CuPdCo (space group P4/nmm) | r²SCAN+SOC | magnetocrystalline anisotropy constant: 0.70 MJ/m³ | magnetic anisotropy energy (MAE): 0.16 meV per magnetic atom | magnetocrystalline anisotropy field μ₀H_A: 2.6 T | hardness parameter κ: 1.41 | theoretical limit of the magnetic energy product (BH)_max: 87 kJ/m³ | net spin magnetization: 0.66 T
WMnCa2O6 (space group R3) | r²SCAN+SOC | magnetocrystalline anisotropy constant: 0.023 MJ/m³ | magnetic anisotropy energy (MAE): 0.018 meV per magnetic atom
AlPt3Pd12 (space group P4/mmm) | r²SCAN+SOC | magnetocrystalline anisotropy constant: -0.19 MJ/m³ | net spin magnetization: 0.09 T
MnSr2Ge2O7 melilite | r²SCAN+SOC | magnetocrystalline anisotropy constant: 0.038 MJ/m³ | magnetic anisotropy energy (MAE): 0.044 meV per magnetic atom
Fe8ZrMg3 (space group R3m) | r²SCAN+SOC | magnetocrystalline anisotropy constant: -0.22 MJ/m³ | magnetic anisotropy energy (MAE): -0.030 meV per magnetic atom | net spin magnetization: 1.21 T
CsTiAt3 (space group P63/mmc) | r²SCAN+SOC | magnetocrystalline anisotropy constant: 0.93 MJ/m³ | magnetic anisotropy energy (MAE): 1.2 meV per magnetic atom
Al4CrLa (space group Pmma) | r²SCAN+SOC | magnetocrystalline anisotropy constant: 0.091 MJ/m³ | magnetic anisotropy energy (MAE): 0.066 meV per magnetic atom | magnetocrystalline anisotropy field μ₀H_A: 0.84 T | hardness parameter κ: 1.25 | theoretical limit of the magnetic energy product (BH)_max: 15 kJ/m³ | net spin magnetization: 0.27 T
FeRhPt3 (space group Cmcm) | r²SCAN+SOC | magnetocrystalline anisotropy constant: 4.43 MJ/m³ | magnetic anisotropy energy (MAE): 2.0 meV per magnetic atom | magnetocrystalline anisotropy field μ₀H_A: 13 T | hardness parameter κ: 2.73 | theoretical limit of the magnetic energy product (BH)_max: 149 kJ/m³ | net spin magnetization: 0.86 T
NbV3Ru4 (space group P4/mmm) | r²SCAN+SOC | magnetocrystalline anisotropy constant: 0.0081 MJ/m³ | magnetic anisotropy energy (MAE): 0.0057 meV per magnetic atom
FeNiPt2 (space group Pmmm) | r²SCAN+SOC | magnetocrystalline anisotropy constant: 6.63 MJ/m³ | magnetic anisotropy energy (MAE): 1.1 meV per magnetic atom | magnetocrystalline anisotropy field μ₀H_A: 16 T | hardness parameter κ: 2.72 | theoretical limit of the magnetic energy product (BH)_max: 225 kJ/m³ | net spin magnetization: 1.06 T
MnMgSe2 (space group R3m) | r²SCAN+SOC | magnetocrystalline anisotropy constant: 0.051 MJ/m³
MnCa5Cl12 (space group C2/m) | r²SCAN+SOC | magnetocrystalline anisotropy constant: 0.00 MJ/m³ | magnetic anisotropy energy (MAE): 0.00 meV per magnetic atom | net spin magnetization: 0.12 T
MnGeF6 (space group P21/c) | r²SCAN+SOC | magnetocrystalline anisotropy constant: 0.010 MJ/m³ | magnetic anisotropy energy (MAE): 0.0067 meV per magnetic atom
MnMoB3 (space group Cmcm) | r²SCAN+SOC | magnetocrystalline anisotropy constant: 0.61 MJ/m³ | magnetic anisotropy energy (MAE): 0.16 meV per magnetic atom | magnetocrystalline anisotropy field μ₀H_A: 2.8 T | hardness parameter κ: 1.58 | theoretical limit of the magnetic energy product (BH)_max: 61 kJ/m³ | net spin magnetization: 0.55 T
Fe2O(PO4) (space group C2/c) | r²SCAN+SOC | magnetocrystalline anisotropy constant: 0.52 MJ/m³ | magnetic anisotropy energy (MAE): 0.15 meV per magnetic atom
Mn3ScB2 (space group P6/mmm) | r²SCAN+SOC | magnetocrystalline anisotropy constant: -1.09 MJ/m³ | magnetic anisotropy energy (MAE): -0.15 meV per magnetic atom | net spin magnetization: 1.05 T
LaCo4Ga6 (space group P-6m2) | r²SCAN+SOC | magnetocrystalline anisotropy constant: 0.16 MJ/m³ | magnetic anisotropy energy (MAE): 0.054 meV per magnetic atom
Sn4Mn6LaGe2 (space group P6/mmm) | r²SCAN+SOC | magnetocrystalline anisotropy constant: -0.90 MJ/m³ | magnetic anisotropy energy (MAE): -0.24 meV per magnetic atom | net spin magnetization: 1.02 T
Ru2CoV (space group P4/mmm) | r²SCAN+SOC | magnetocrystalline anisotropy constant: 0.70 MJ/m³ | magnetic anisotropy energy (MAE): 0.22 meV per magnetic atom
Fe4Pd15Cu (space group P4/mmm) | r²SCAN+SOC | magnetocrystalline anisotropy constant: -0.22 MJ/m³ | magnetic anisotropy energy (MAE): -0.098 meV per magnetic atom | net spin magnetization: 0.76 T
FeMo4Ta5 (space group P4/mmm) | r²SCAN+SOC | magnetocrystalline anisotropy constant: 2.19 MJ/m³ | magnetic anisotropy energy (MAE): 2.2 meV per magnetic atom
Ca2MnNi3Ge4 (space group P-4m2) | r²SCAN+SOC | magnetocrystalline anisotropy constant: 0.059 MJ/m³ | magnetic anisotropy energy (MAE): 0.061 meV per magnetic atom
CrPdGeO6 (space group P42nm) | r²SCAN+SOC | magnetocrystalline anisotropy constant: 0.12 MJ/m³ | magnetic anisotropy energy (MAE): 0.067 meV per magnetic atom
BiVTi (space group I4/mmm) | r²SCAN+SOC | magnetocrystalline anisotropy constant: 1.34 MJ/m³ | magnetic anisotropy energy (MAE): 0.54 meV per magnetic atom
Co2MnHf2 (space group Immm) | r²SCAN+SOC | magnetocrystalline anisotropy constant: 4.13 MJ/m³ | magnetic anisotropy energy (MAE): 0.66 meV per magnetic atom
CrGa2Te4 (space group P-3m1) | r²SCAN+SOC | magnetocrystalline anisotropy constant: 0.78 MJ/m³ | magnetic anisotropy energy (MAE): 1.0 meV per magnetic atom | magnetocrystalline anisotropy field μ₀H_A: 9.3 T | hardness parameter κ: 4.70 | theoretical limit of the magnetic energy product (BH)_max: 9 kJ/m³ | net spin magnetization: 0.21 T
AlCuCoHf (space group F-43m) | r²SCAN+SOC | magnetocrystalline anisotropy constant: -0.79 MJ/m³ | magnetic anisotropy energy (MAE): -0.28 meV per magnetic atom
CrMoO3 (space group R-3) | r²SCAN+SOC | magnetocrystalline anisotropy constant: -0.92 MJ/m³ | magnetic anisotropy energy (MAE): -0.15 meV per magnetic atom
NiCrAs (space group P-62m) | r²SCAN+SOC | magnetocrystalline anisotropy constant: -0.19 MJ/m³ | magnetic anisotropy energy (MAE): -0.047 meV per magnetic atom | net spin magnetization: 0.91 T [experiment: saturation moment per atom 0.3713 μB (powder, 4.2 K, SQUID magnetometry)]
Fe3MoV4 (space group Pmmm) | r²SCAN+SOC | magnetocrystalline anisotropy constant: 0.17 MJ/m³ | magnetic anisotropy energy (MAE): 0.016 meV per magnetic atom | magnetocrystalline anisotropy field μ₀H_A: 1.7 T | hardness parameter κ: 1.78 | theoretical limit of the magnetic energy product (BH)_max: 14 kJ/m³ | net spin magnetization: 0.26 T
CrY3Na4S8 (space group R-3m) | r²SCAN+SOC | magnetocrystalline anisotropy constant: 0.011 MJ/m³ | magnetic anisotropy energy (MAE): 0.024 meV per magnetic atom
manganese hexafluorozirconate (MnZrF6) (space group R-3) | r²SCAN+SOC | magnetocrystalline anisotropy constant: -0.072 MJ/m³ | magnetic anisotropy energy (MAE): -0.059 meV per magnetic atom